{"compound": "CsCl-type MoTa", "method": "PW91", "V/N [A^3/atom]": 16.9}
{"compound": "Ba₂S₄SeV", "space_group": "C2/m", "method": "r²SCAN+rVV10", "calculated VBM–CBM gap [eV]": 0.88}
{"compound": "AlHf₃N₂", "space_group": "P6₃/mmc", "method": "PBEsol with the coupling to phonons", "electronic heat capacity coefficient γ_el [mJ/(mol K²)]": 6.72}
{"compound": "SbSe₃Si", "space_group": "R3̄", "method": "r²SCAN+rVV10", "E_form [eV/atom]": -0.38}
{"compound": "FLi", "space_group": "R3m", "method": "r2SCAN meta-GGA", "E_form [eV/atom]": -3.14, "measured": "FLi (Fm-3m): formation enthalpy = -616.9 kJ/mol (298 K, NIST-JANAF thermochemical tables)"}
{"compound": "BrGe₂N", "space_group": "Pmn2₁", "system": "free-standing 2D crystal, 1 monolayer", "method": "DFT-LDA", "cleavage energy [J/m²]": 0.19}
{"compound": "Ho5Ni3Be", "space_group": "C2/m", "method": "r2SCAN meta-GGA", "ρ [g/cc]": 8.93, "signed distance to the hull of all other phases (positive above) [meV/atom]": 32, "density of states at the Fermi energy [per eV per atom]": 0.74}
{"compound": "anti-NiAs-type NNb", "method": "DFT (PBEsol)", "V/N [A^3/atom]": 10.4, "measured": "volume = 10.55 Å³/atom (diffraction)"}
{"compound": "AgI", "space_group": "Fm-3m", "method": "MACE-MPA-0 (machine-learned potential)", "V/N [A^3/atom]": 29.3, "measured": "AgI (P6mm): volume = 34.45 Å³/atom (diffraction)"}
{"compound": "Pb2YSbO6", "space_group": "C2/c", "system": "temperature: 300", "method": "r2SCAN meta-GGA", "four-phonon contribution to the total scattering rate of heat-carrying phonons at 300 K (BTE, r2SCAN) [%]": 15, "phonon mean free path at which the normalized cumulative κ_L reaches 0.5 (BTE with r2SCAN, T = 300 K) [nm]": 9.9}
{"compound": "CsAgF5", "space_group": "P4/nmm", "method": "r²SCAN+rVV10", "E_form [eV/atom]": -1.70}
{"compound": "B₂CaO₄", "space_group": "C2/c", "method": "r2SCAN meta-GGA", "ρ [g/cc]": 2.72, "signed distance to the hull of all other phases (positive above) [meV/atom]": 25, "crystal binding energy relative to isolated atoms [eV/atom]": 6.60, "measured": "B2CaO4 (II, Pccn): density = 2.885 g/cm³ (high-pressure form)"}